| compound | symmetry | system | functional | remark | result | experiment |
|---|---|---|---|---|---|---|
| LaRhBr | R$\bar{3}$m | - | r2SCAN+rVV10 | - | La 5d PDOS per atom integrated over occupied states 1.8; occupied La 5d band centre relative to E$_F$ -2.82 eV; La 4f PDOS per atom integrated over occupied states 0.2; occupied La 4f band centre relative to E$_F$ -2.03 eV; Rh 4d PDOS per atom integrated over occupied states 8.3; occupied Rh 4d band centre relative to E$_F$ -2.24 eV | - |
| RbTlPdF$_3$Br | Pm | - | DFT-PBEsol | - | CBM effective mass 1.40 m_e | - |
| amorphous In$_{26}$Al$_{6.3}$Ga$_{4.3}$Sn$_{2.8}$O$_{60.6}$ | - | - | r2SCAN+rVV10 | a learned potential made the glass | optical relative permittivity ε$_{opt}$ 4.08; ε$_{static}$ 15.0 | - |
| PbPr2I2 | R-3m, no. 166 | - | DFT-HSE06 | 4f levels left out | computed E$_g$ (direct) 0.68 eV | - |
| WZ InP | - | +1.5% [1$\bar{1}$00] uniaxial strain | DFT-r2SCAN | - | lattice parameter along the a axis 4.210 angstrom; cell parameter along the c axis 6.825 angstrom; theoretical density 4.670 g/cm^3; mean nearest-neighbour (NN) spacing 2.559 angstrom; distance from indium to the closest atom in its first coordination shell 2.559 angstrom; longest In–X distance (X = first-shell neighbor) 2.569 angstrom | InP (P63mc): a = 4.142, c = 6.801 Å (nanostructure, X-ray diffraction); unstrained InP (cubic, F-43m): density 4.81 g/cm³ (300 K) |
| Sb2(SO4)3 | P21/c | C on O's site, site 4e at 0.16 0.56 0.4, in the growth that favours it most | r2SCAN with HSE06 band edges | further charges may be stable | defect formation energy at mid-gap 4.23 eV | - |
| VRh$_3$ | Pmmn | - | DFT-r2SCAN | - | optical absorption per unit volume of a small spherical particle in water between 400 and 700 nm 5.7 μm²/μm³; optical absorption per unit volume of a small spherical particle in water between 700 and 1350 nm 2.1 μm²/μm³ | - |
| RbAlAs$_2$O$_7$ | P$\bar{1}$ | - | DFT-HSE06 | - | computed VBM–CBM gap 5.4 eV | - |
| Mg$_3$TaSe$_4$ | Cmmm | - | r2SCAN-L | - | N(E) within ~0.2 eV of E$_F$ 0.490 states/eV per atom | - |
| Pm$\bar{3}$m LuPd(100) contact to Pca2$_1$ ZrO$_2$(100) | - | - | r2SCAN+rVV10 with HSE06 band edges | this method failed a lab check: a barrier's change between two metals on one substrate | barrier height Φ$_{Bn}$ 0.72 eV; barrier height Φ$_{Bp}$ 4.78 eV | - |
| Zn(0001) coating on Mo$_2$C(111) | - | - | r2SCAN+rVV10 | - | work of separation W$_{sep}$ 2.53 J/m2; work of adhesion (capped at twice the metal surface energy) 1.15 J/m2; Young's contact angle 0 deg; interface spacing 1.49 angstrom | - |
| YAg$_3$ | I4/mmm | - | Meep, on r2SCAN | - | extinction ratio of the wire-grid polarizer at 365 nm 17.2 dB; wire-grid pass-axis transmission (365 nm) 63 % | - |
| SnGe2C | R3m | - | DFT-r2SCAN | - | N(E) within ~0.4 eV of E$_F$ 0.054 states/eV per atom | - |
| Co$_6$Mg$_3$AlSi$_2$ | Immm | - | DFT-HSE06 | - | polycrystalline transverse sound velocity 4.620 km/s; Debye characteristic temperature from elastic data 676.2 K | - |
| Ni2IrSi | Fmmm | - | DFT-r2SCAN | - | DOS at the Fermi level (SOC included) 0.60 per eV per atom; cohesive energy per atom with spin-orbit coupling (SOC) 5.46 eV per atom | - |
| Rb$_2$Cd$_2$InCl$_7$ | I4/mmm | - | r2SCAN+rVV10 | - | average atomic basin volume of rubidium from Bader analysis 29.1 Å3; average atomic basin volume of cadmium from Bader analysis 15.0 Å3; average atomic basin volume of indium from Bader analysis 32.1 Å3; average atomic basin volume of chlorine from Bader analysis 31.6 Å3 | - |